Computed values

| Compound | Symmetry | Functional | Volume [Å³/atom] | observed |
|---|---|---|---|---|
| Sc<sub>5</sub>Pb<sub>3</sub> | No. 193 | optB88-vdW | 24.2 | volume 23.90 Å³/atom (diffraction) |